First-principles data

1. LaPd2Au (space group Pmma): r²SCAN lattice parameter a 5.412 Å, b-axis length 4.362 Å, cell parameter along the c axis 6.978 Å
2. MgScPt6 (space group P4/mmm): r²SCAN lattice parameter a 3.960 Å, cell parameter along the c axis 7.878 Å, density 16.67 g/cm^3, average nearest-neighbor distance 2.784 Å, avg. distance from Pt to its 12 NNs 2.795 Å
3. TiRh3 (space group Pm-3m): HSEsol lattice parameter a 3.773 Å [expt.: a = 3.821 Å (AuCu3 type)]
4. ZnO (space group R3m), uniaxial strain ε = +4.5% along [0001]: r²SCAN lattice parameter a 3.191 Å, cell parameter along the c axis 24.64 Å, density 5.598 g/cm^3, average nearest-neighbor distance 1.986 Å, d_min(Zn–first shell) 1.985 Å, longest Zn–X distance (X = first-shell neighbor) 1.997 Å [expt.: unstrained ZnO (hexagonal (6mm), P63mc): density 5.68 g/cm³ (single crystal)]
5. PdSn2 (space group Fm-3m): r²SCAN lattice parameter a 6.478 Å, density 8.401 g/cm^3, average nearest-neighbor distance 2.805 Å, d_min(Sn–first shell) 2.805 Å, longest Sn–X distance (X = first-shell neighbor) 2.805 Å
6. CoPt3Ni2Si3 (space group Imm2), uniaxial strain ε = +1.5% along [001]: r²SCAN lattice parameter a 2.843 Å, b-axis length 4.244 Å, cell parameter along the c axis 19.99 Å, density 11.65 g/cm^3, average nearest-neighbor distance 2.351 Å, d_min(Ni–first shell) 2.244 Å
7. TaAsO5 (space group P4/n): r²SCAN lattice parameter a 6.610 Å, cell parameter along the c axis 3.968 Å, density 6.433 g/cm^3
8. Cu2CoSiO5 (space group C2/m): r²SCAN lattice parameter a 9.578 Å, b-axis length 5.983 Å, cell parameter along the c axis 8.007 Å, density 4.824 g/cm^3, average nearest-neighbor distance 1.761 Å, cell angle beta (conventional cell) 118.0 °
9. Ta2OsIr2NiZn2 (space group C222), at a pressure of 5 GPa: r²SCAN lattice parameter a 5.804 Å, b-axis length 17.33 Å, cell parameter along the c axis 6.790 Å, density 16.43 g/cm^3, average nearest-neighbor distance 2.635 Å, d_min(Zn–first shell) 2.619 Å
10. MnFeSi4 (space group P4/mmm): r²SCAN lattice parameter a 2.714 Å, cell parameter along the c axis 10.21 Å, density 4.929 g/cm^3, average nearest-neighbor distance 2.352 Å, avg. distance from Fe to its 8 NNs 2.359 Å
11. Hg3SSe2 (space group Cmc21): r²SCAN lattice parameter a 12.94 Å, b-axis length 7.462 Å, cell parameter along the c axis 7.049 Å
12. MnP-type IrSi: r2SCAN0 lattice parameter a 5.539 Å, b-axis length 3.148 Å, cell parameter along the c axis 6.309 Å [expt.: a = 5.546 Å (powder, on the paper's own axes)]
13. Cd2ZnS3 (space group P63mc): r²SCAN lattice parameter a 4.028 Å, cell parameter along the c axis 19.98 Å, density 4.572 g/cm^3, average nearest-neighbor distance 2.438 Å
14. Cu8Ge (space group I4/mmm): r²SCAN lattice parameter a 7.615 Å, cell parameter along the c axis 3.684 Å, density 9.033 g/cm^3, average nearest-neighbor distance 2.520 Å, d_min(Ge–first shell) 2.555 Å, longest Ge–X distance (X = first-shell neighbor) 2.583 Å
15. CaC2 (space group I4/mmm): vdW-DF3-opt2 lattice parameter a 3.828 Å, cell parameter along the c axis 6.356 Å [expt.: a = 3.878, c = 6.383 Å (tetragonal)]
16. Ti7Cu3Al4 (space group P4mm): r²SCAN lattice parameter a 2.801 Å, cell parameter along the c axis 27.06 Å